With PBEsol ΔSCF, scaled to measurement, we obtain for Cs₂CaAt₂I₂ (I4/mmm, no. 139) an estimated energy of Ce³⁺'s lowest 4f-5d absorption of 3.23 eV. With r²SCAN+U, we obtain for cesium thallium neptunium bromide (CsTl₂NpBr₈) (P2/m, no. 10) an electrons per atom (filled shells, Cs 5p) of 6.0, a band centre from the Fermi level (filled shells, Cs 5p) of -6.93 eV, an electrons per atom (filled shells, Tl 6s) of 1.8, a band centre from the Fermi level (filled shells, Tl 6s) of -3.80 eV, an electrons per atom (filled shells, Tl 6p) of 0.9 and an electrons per atom (filled shells, Np 6d) of 2.2. Calculations on Cs vacancy in CsLiHgS2 (Cmme) with r²SCAN+rVV10 with HSE06 band edges (remark: further charges may be stable) yield a zero phonon line (electron capture at charge 0) of 2.74 eV, a relaxation energy (electron capture at charge 0) of 0.95 eV, a mean phonon energy (electron capture at charge 0) of 26 meV, a lower bound on the Huang Rhys factor (electron capture at charge 0) of 36.5, a classical barrier to nonradiative capture (electron capture at charge 0) of 0.84 eV and an emission peak if radiative (electron capture at charge 0) of 1.79 eV. With r2SCAN meta-GGA, we obtain for magnesium cadmium zinc sulfide (MgCdZn₂S₄) (I-42m, no. 121) (for T = 300 K) a lattice thermal conductivity of 11 W/(m K), an isotopically pure lattice thermal conductivity of 11 W/(m K), a lattice thermal conductivity in 100 nm grains of 4.2 W/(m K), a lattice thermal diffusivity of 6.4 mm²/s, an isochoric heat capacity of 1.72 MJ/(m³ K) and a heat capacity weighted anharmonic linewidth percent of frequency of 1.3. Calculations on VWCr2 (F-43m) with r2SCAN meta-GGA yield a colour CIELAB (L*) of 80, a colour CIELAB (a*) of 1, a colour CIELAB (b*) of -1 and a colour CIELAB (C*) of 1. With DFT (PBEsol), we obtain for intermetallic Ru₃CoCu₆Al₂ (Cm, no. 8) (+1.5% [010] uniaxial strain) a net moment of 0.2 μB/atom. Calculations on intermetallic YSn₃ (Amm2, no. 38) with r2SCAN meta-GGA yield a states at Fermi level with spin-orbit coupling of 0.46 per eV per atom. Calculations on intermetallic Fe₃Co (P4/nmm, no. 129) with r2SCAN meta-GGA yield a density of states within about 0.2 eV of the Fermi level of 0.376 states/eV per atom, a spin polarisation near the Fermi level of -31.56 % and a largest spin moment on one atom of 2.932 μB. Calculations on a (110) slab of dysprosium gallium sulfide (Dy₃GaS₆) (Cmc2₁, no. 36) (S-terminated, with Dy beneath, from the bulk band edges) with HSE06 hybrid DFT (remark: 4f levels left out) yield a surface electron affinity of 3.3 eV. Calculations on SrB₂PtO₆ (R-3, no. 148) (+3% equibiaxial strain in (11-20)) with r2SCAN meta-GGA yield a static permittivity of 9. Calculations on intermetallic MgRh₄Zn₂Ga (P4/mmm, no. 123) with r2SCAN meta-GGA yield a plasma frequency of 6.15 eV, a rms Fermi velocity of 7.22 ×10⁵ m/s, a resistivity times mean free path of 9.80 ×10⁻¹⁶ Ω m², a lowest plasma frequency of 5.98 eV, a highest plasma frequency of 6.24 eV and a resistivity times mean free path along best axis of 9.45 ×10⁻¹⁶ Ω m². With r²SCAN+rVV10 shifted to the HSE06 gap, we obtain for C₁₀H₅F₅Fe (P2₁/m, no. 11) an onset of direct absorption at 1 per μm of 5.87 eV, a calculated onset above band gap of 0.97 eV, an onset of direct absorption at 10 per μm of 6.04 eV, a direct absorption at 589 nm of 0.00 per μm and an efficiency of an ideal solar cell 0.5 μm thick by direct absorption of 0.0 %. Calculations on calcium ruthenium rhodium germanide (Ca₂RuRhGe₂) (P-4m2, no. 115) with r2SCAN meta-GGA yield an energy of formation of -0.7 eV/atom. Calculations on a barium vacancy (V(Ba)) in NaBa₄Sb₃O₁₂ (Im-3m, no. 229) with r²SCAN with HSE06 band edges yield a transition level above valence band (-1/-2) of 0.97 eV and a transition level below conduction band (-1/-2) of 2.61 eV. Calculations on Pd3GeSi2 (P4/mmm) with PET-MAD-S 1.6 (machine-learned potential) yield a lowest optical phonon at the zone centre (negative if imaginary) of 18.56 cm⁻¹. With HSE06 hybrid DFT, we obtain for interstitial H in NaLaGa4S8 (Fddd) a transition level above valence band (+1/-1) of 2.20 eV and a transition level below conduction band (+1/-1) of 1.02 eV.